At the r2SCAN, for the best-conducting or the mean polarisation level, Pt3Sr4 (No. 123) shows an energy ħω_pl of the lowest plasma resonance (highest-conductivity or mean polarisation) of 10.15 eV.
According to r2SCAN, Ti2MgPbO6 (No. 148) (spin-restricted) has a formation energy from the elements of -2.9 eV atom⁻¹.
According to r2SCAN, V3Ru2Rh4Ga3 (P-3m1) has a magnetic moment of 0.3 μ_B/atom.
According to HSE06, InCdPS (No. 31) has a volume per atom of 26 A^3/atom.
According to HSE06, Ca3MgTiN4 (P-1) has a calculated VBM–CBM gap of 2.9 eV.
According to r2SCAN, IrGe (No. 12) (spin-restricted) has a mass per unit volume of 13.67 g/cm3, a cohesive energy of 5.78 eV atom⁻¹ and a D(EF) of 0.34 per eV per atom.
At the PET-OMAD-S (machine-learned potential) level, Mg3ScB8 (P6/mmm) shows a c44 of 89.41 GPa, a highest Γ-point phonon frequency of the simulation cell of 792.9 cm⁻¹, an excess enthalpy over a mechanical mixture of P6/mmm MgB2 and P6/mmm ScB2 of 11.98 meV atom⁻¹, a ν (Hill average) of 0.170, an isotropic aggregate VP of 10.80 km/s and a transverse acoustic velocity vT in polycrystalline form of 6.814 km/s.
According to r2SCAN+U, VMoO3 (R-3) has a mass per unit volume of 5.86 g/cm3 and an energy above the convex hull of competing phases of -2 meV atom⁻¹.
At the r2SCAN level, cubic perovskite lead zirconate shows a calculated VBM–CBM gap of 2.8 eV.
At the r2SCAN level, K (Im-3m) (+1% uniaxial strain along [110]) shows an electron-phonon coupling strength λ of 0.099 and an electronic mean free path ℓ at 300 K of 68.12 nm. Experimentally, unstrained K (Im-3m) has an electron–phonon coupling constant of 0.13 (recommended thermodynamic lambda).
According to r2SCAN+rVV10, PdPtP4 (P21/c) has a formation energy from the elements of -0.6 eV atom⁻¹.
According to r2SCAN+rVV10, SnZnNa2S4 (No. 121) has a formation energy from the elements of -1.0 eV atom⁻¹.
At the r2SCAN level, InMg2N (No. 194) shows a mass per unit volume of 4.34 g/cm3, an energy above the convex hull of competing phases of 52 meV atom⁻¹, a cohesive energy of 3.22 eV atom⁻¹ and a D(EF) of 0.26 per eV per atom.
According to GW (G₀W₀@PBE), CuAu-ordered AlGaN2 (under biaxial strain of -0.5% in the (001) plane) has a calculated Eg^dir of 4.355 eV.
According to r2SCAN, CdTi2 (No. 139) has a D(E) averaged from about 0.2 eV below to about 0.2 eV above EF of 0.530 states/eV per atom, an average vF of 3.022 10⁵ m/s, a polarization-averaged intraband plasma energy of 3.327 eV, a basal-plane Drude plasma energy ħω_p of 3.470 eV, a Drude plasma frequency for light polarized along c of 3.020 eV and an orientation-averaged ρλ product of 19.09 10⁻¹⁶ Ω m².
According to HSE06, LiCsTeO3 (No. 160) has a calculated minimum vertical gap between the valence and conduction bands of 4.82 eV.
According to HSE06, AuAsO3 (No. 12) has a calculated minimum vertical gap between the valence and conduction bands of 0.37 eV, a calculated band gap including spin-orbit coupling of 0.32 eV, a mass per unit volume of 8.30 g/cm3 and an energy above the convex hull of competing phases of 76 meV atom⁻¹.
According to HSE06, MgRa2F6 (No. 225) (remark: without LO-TO splitting) has a maximum zone-center phonon frequency (no LO-TO splitting) of 492 cm⁻¹.
According to r2SCAN+rVV10, CdNaP (No. 194) has a magnetic moment of 0.0 μ_B/atom.
According to r2SCAN, CdHg2PdLi4 (No. 166) has a mass per unit volume of 8.32 g/cm3, an energy above the convex hull of competing phases of 32 meV atom⁻¹, a cohesive energy of 1.90 eV atom⁻¹ and a D(EF) of 0.31 per eV per atom.
At the DD-r2SCANH level, coesite (silica) shows an Eg^dir − Eg (DD-r2SCANH) of 0.20 eV.
At the r2SCAN level, strontium metaphosphate (No. 9) shows a r2SCAN electronic dielectric constant of 2.49.
At the PBEsol level, MAX-phase Ti2CGe (under biaxial strain of +1% in the (0001) plane) shows a unit-cell edge length a of 3.084 angstrom, a lattice constant c of 12.80 angstrom, a mass per unit volume of 5.683 g/cm3, a mean NN distance of 2.266 angstrom, a d_min(C–first shell) of 2.114 angstrom and a distance from carbon to the furthest atom in its first coordination sphere of 2.114 angstrom. Experimentally, unstrained Ti2CGe (H-phase, P63/mmc) has a density of 5.64 g/cm³ (X-ray density, X-ray diffraction). Experimentally, unstrained Ti2CGe (MAX phase, P63/mmc) has a = 3.07, c = 12.93 Å.
At the r2SCAN level, PtRuHfSi2 (No. 119) shows a lowest zone-centre optic mode frequency (negative when imaginary) of 79.37 cm⁻¹.
According to PET-MAD-S 1.6 (machine-learned potential), iridium (uniaxial strain ∥ [001]: +2.4%) has a volume per atom of 14 A^3/atom. In the lab, unstrained Ir (Fm-3m) shows a volume of 14.15 Å³/atom (diffraction).
According to r2SCAN+rVV10, LaIBr2 (No. 11) has a lowest optical phonon frequency of 66 cm⁻¹ and a highest vibrational frequency of 177 cm⁻¹.
According to HSE06, TiPdBa2O6 (No. 225) has a calculated minimum vertical gap between the valence and conduction bands of 2.18 eV, a mass per unit volume of 6.92 g/cm3 and an energy above the convex hull of competing phases of 49 meV atom⁻¹.
According to PBE, C15b Laves phase Ni4MgCa has a mass per unit volume of 5.75 g/cm3, a cohesive energy of 3.94 eV atom⁻¹ and a D(EF) of 1.36 per eV per atom.
According to r2SCAN, AlAcSrGeO6 (No. 216) has an electron band mass of 0.35 m_0.
According to r2SCAN, Pt2YbSi2 (No. 129) has a formation energy from the elements of -1.1 eV atom⁻¹.
At the r2SCAN level, Al11Ag6Ca2 (No. 166) shows a volume per atom of 18 A^3/atom.
According to PBE, Sr2PdGe2O7 (C2/c) (compare: mixture) has an Eg (PBE) of 1.74 eV.